According to HSE06 + SOC, positive charge carriers (holes) in Ca4Sb2Te (#122) has a highest power factor over relaxation time (300 K) of 3.4 ×10¹⁰ W/(m K² s), a highest power factor over relaxation time (600 K) of 10 ×10¹⁰ W/(m K² s) and a highest power factor over relaxation time (900 K) of 17 ×10¹⁰ W/(m K² s).
At the HSE06 + SOC level, holes in BaCa2Si3O9 (P-1) shows a highest power factor over relaxation time (300 K) of 13 ×10¹⁰ W/(m K² s), a highest power factor over relaxation time (600 K) of 10 ×10¹⁰ W/(m K² s) and a highest power factor over relaxation time (900 K) of 7.7 ×10¹⁰ W/(m K² s).
According to DFT-PBEsol, Cd6S2Se5Zn (#160) (ε_biax = -3.6% in the (0001) plane) has a volume of 25.3 Å³/atom.
At the DD-RSH-CAM level, Mo incorporated on the Zr sublattice in O2Zr (#137) shows a transition level above valence band (+2/+1) of 3.14 eV, a transition level below conduction band (+2/+1) of 3.52 eV, a transition level above valence band (+1/0) of 3.38 eV, a transition level below conduction band (+1/0) of 3.27 eV, a transition level above valence band (0/-1) of 5.38 eV and a transition level below conduction band (0/-1) of 1.28 eV.
At the DFT-r2SCAN level, Eu(OH)Cl (P63mc) shows a net moment of 1.75 μB/atom.
At the r2SCAN, against HSE06's band edges level, Mn incorporated on the Ca sublattice in B2CaO6Sn (#148) shows a defect's donor level, below the conduction-band bottom of 4.24 eV, a defect's acceptor level, above the valence-band top of 5.35 eV and a defect's deepest level, from the nearer band edge of 1.65 eV.
According to DFT-r2SCAN, ordered Hf0.75Ti0.25O2 (#121) (remark: elastically unstable) has an elastic constant (C11) of 412 GPa, an elastic constant (C12) of 193 GPa, an elastic constant (C13) of 101 GPa, an elastic constant (C33) of 328 GPa, an elastic constant (C44) of 8.5 GPa and an elastic constant (C66) of -5.4 GPa.
At the DFT (LDA) level, C5Si3W2 (#44) (ε_[010] = -1.5%, uniaxial) shows a density of states within about 0.2 eV of the Fermi level of 0.431 states/eV per atom.
At the DFT-r2SCAN level, ilmenite CdSnO3 (R-3) (remark: without LO-TO splitting) shows a top optical phonon of 623 cm-1.
According to DFT-r2SCAN, BFe (#187) (remark: the magnetic order is undecided) has a largest atomic moment of 0.15 μB, a magnetisation of 0.00 T, a size of the spin polarisation at Fermi level of 0.00 % and a lead of parallel spins over the best other order of -0.7 meV per magnetic atom. As measured, BFe (Pnma) has an ordered moment of 1.1 μB (for Fe, 4 K, magnetisation) and a saturation moment per atom of 0.549 μB (powder, magnetometry).
At the DFT-r2SCAN level, Hf3N8ScZr4 (#166) shows an electrons per atom (filled shells, Sc 3d) of 1.6, a band centre from the Fermi level (filled shells, Sc 3d) of -4.30 eV, an electrons per atom (filled shells, Hf 5d) of 2.3, a band centre from the Fermi level (filled shells, Hf 5d) of -4.88 eV, an electrons per atom (filled shells, Zr 4d) of 2.5 and a band centre from the Fermi level (filled shells, Zr 4d) of -4.15 eV.
At the r2SCAN with HSE06 band edges level, the a-ZrO2/AgMo interface (remark: a learned potential made the glass; doubtful) shows a hole barrier of 3.912 eV.
At the r2SCAN+rVV10 level, Cs4Au2BiAs (Amm2) shows a calculated least direct gap of 1.37 eV and a calculated band gap with spin-orbit coupling of 1.05 eV.
At the PET-OMAD-S (machine-learned potential) level, CsRb3Sr4Sb4 (I4mm) shows a bulk modulus of 16 GPa.
According to DFT-r2SCAN, F2OSeSm2 (#176) has a field gradient Vzz (O) of 1.29 ×10²¹ V/m², a field gradient's asymmetry (O) of 0.13, a quadrupole coupling size (O) of 0.797 MHz, a highest NQR line (O) of 0.238 MHz, a field gradient Vzz (Se) of -5.00 ×10²¹ V/m² and a field gradient's asymmetry (Se) of 0.68.
At the DFT-r2SCAN level, MnPt6Zr (#123) shows a states at the Fermi level per eV per atom of its element (Zr 4d) of 0.23, a states at the Fermi level per eV per atom of its element (Mn 3d) of 0.21 and a states at the Fermi level per eV per atom of its element (Pt 5d) of 0.74.